SrAg2GeS4 (I222); r2SCAN; VB1–VB2 splitting 1.74 eV
Co8W (No. 139); r2SCAN; unscreened Drude ħω_p 4.22 eV; lowest principal unscreened plasma frequency 3.69 eV; energy of the lowest-lying plasmon 12.92 eV; −ε′/ε″ (633 nm) 0.06; absorptance averaged over the solar spectrum in the opaque limit 35 %; luminous transmittance of a 10 nm thick film 15 %
VAu4 (I4/m); r2SCAN; compression modulus 146 GPa
Br3INp (No. 51); r2SCAN+rVV10; average volume per atom 36.8 A^3/atom
Mg5O6Zn (No. 12); r2SCAN; nearest-neighbour bond length d(Mg–O) 2.08 angstrom; nearest-neighbour bond length d(Zn–O) 2.13 angstrom
non-crystalline (In2O3)0.442(ZnO)0.45(Al2O3)0.109; r2SCAN+rVV10 (remark: a learned potential made the glass); minimum thermal conductivity at 300 K (Cahill-Pohl model) 0.94 W m-1 K-1; Cahill-Pohl minimum thermal conductivity at high temperature 1.1 W m-1 K-1; longitudinal sound velocity 5.16 km/s; transverse sound velocity 2.58 km/s
CaGe3Pr (1 3 1) (No. 63); r2SCAN; surface formation energy 0.57 J m⁻²
Ag2O4SiZn (No. 7); r2SCAN; highest lattice vibrational frequency 956 cm^-1; frequency of the highest longitudinal optical (LO) mode at the Γ point 956 cm^-1; phonon band centre 345 cm^-1; Debye temperature from the mean phonon frequency 661 K; largest phonon band gap 293 cm^-1; zero-point vibrational energy 64.1 meV per atom
AgAu5Ba8 (No. 82), neutral v_Ba (next to 3 Au), 28-atom supercell; r2SCAN; mean outward displacement of first-shell atoms from the defect site 0.306 angstrom; maximum host-atom displacement Δr_max 0.673 angstrom
SnHgSe2, sheet; r2SCAN+D3(BJ); ΔHf -0.13 eV per atom
C4H12N4O6 (C2/c); r2SCAN+rVV10; average C Bader charge 0.29 e; average H Bader charge 0.23 e; average O Bader charge -0.58 e; average N Bader charge -0.12 e
Ni6SbTe2 (I4mm); r2SCAN; electric field gradient Vzz at Sb -2.34 ×10²¹ V/m²; η of the EFG at Sb 0.00; absolute value of eQV_zz/h at the antimony nucleus 30.8 MHz; highest nuclear quadrupole resonance frequency of antimony 9.23 MHz
Br6RbScZn (No. 149); HSE06; computed energy gap 4.27 eV
Mn2O13P4 (No. 14); r2SCAN+U; C46 6.1 GPa
Al2Cu2NiPdZr2 (No. 115); r2SCAN; real permittivity ε′ at 633 nm 0.96; ε2 at 633 nm 13
Yb2Zn17 (No. 166); r2SCAN; average volume per atom 15.5 A^3/atom; vs measured: volume = 16.38 Å³/atom (diffraction)
Ba3Ga2Ge3 (No. 63); r2SCAN; density of states at the Fermi level 0.27 per eV per atom
ordered Mg0.5Hg0.25Zn0.25S (No. 156); SCAN+rVV10; average volume per atom 22.3 A^3/atom
FeGeNb (No. 189), double counting: fixed, bands: pbesol, kelvin: 600; PBEsol+DMFT at 600 K with a fixed double counting, paramagnetic; DMFT-calculated electronic gap of the paramagnet 0.0 eV; correlation-induced mass enhancement calculated with DMFT 3.58; coefficient of the T-linear electronic heat capacity per formula unit in DMFT 51.1 mJ/(mol K²); largest long-time local moment (z component, paramagnetic DMFT) 1.40 Bohr magnetons; largest unscreened (instantaneous) local moment along one axis within DMFT 2.11 Bohr magnetons
BiMg2O6P (No. 63); r2SCAN + spin-orbit coupling; spin-splitting energy ΔE (VB) 0.00 meV; valence-band spin-splitting coefficient α 0.00 eV Å; CB spin splitting 0.00 meV; SOC-induced spin-splitting parameter α (conduction band) 0.00 eV Å
Bi2ILaTe4 (01-18) (No. 160); r2SCAN+rVV10; surface formation energy 0.46 J m⁻²
Mo2NiO6 (No. 60); HSE06; largest local moment 1.69 Bohr magnetons; magnetisation μ0M 0.00 T
C4H12O10Sr (No. 2); r2SCAN+rVV10; average volume per atom 9.0 A^3/atom; vs measured: volume = 9.45 Å³/atom (298 K, diffraction)
Ca3Mg3Zn8 (Immm); r2SCAN; shear modulus μ 29.1 GPa; Young modulus 73.4 GPa; Poisson's ratio ν 0.26; mass density 4.23 g/cm3; incompressibility K 51.0 GPa; universal anisotropic index 0.86
O2SeSmTb (No. 156); r2SCAN shifted to the HSE06 gap (remark: 4f levels left out); photon energy at which the direct absorption coefficient reaches 1 μm⁻¹ 4.10 eV; computed energy difference ΔE (absorption onset minus band gap) 0.97 eV; photon energy at which the direct absorption coefficient reaches 10 μm⁻¹ 4.73 eV; direct-transition absorption coefficient α(589 nm) 0.00 per μm; theoretical maximum power conversion efficiency of a 0.5 μm thick solar cell from direct absorption 0.1 %
Na2O7Sb4 (No. 15); HSE06; computed energy gap 4.04 eV
Cmcm NiB(110) on P4/nmm SrTiN2(001); r2SCAN+rVV10 with HSE06 band edges (remark: this method failed a lab check: a barrier's change between two metals on one substrate); electron Schottky barrier 0.47 eV; hole Schottky barrier 1.44 eV
Rb2V2Br5Cl (Amm2); HSE06 (remark: not the ground state); unit cell dimension a 6.475 angstrom; b 7.503 angstrom; length of lattice vector c 12.91 angstrom; mass density 3.748 g/cm3; average nearest-neighbor distance 2.815 angstrom
Bi2LaLi (1 0 2) (No. 129); r2SCAN+rVV10; work function Φ 3.62 eV
AgPbAsS3 (P21/c), (001) surface, 3.6 Å film; TASK; surface electron affinity χ 2.80 eV
AlAs3Sr3 (No. 64), H_i; HSE06; ε(+/-) − Ev 1.09 eV; Ec − ε(+/-) 0.49 eV
amorphous Al60Hf26Ti14 oxide; r2SCAN+rVV10 (remark: a learned potential made the glass); ρ 5.297 g/cm3; Young modulus 149.652 GPa; avg. CN of cations 5.232; average bond length 1.926 angstrom; per-atom formation energy -3.376 eV per atom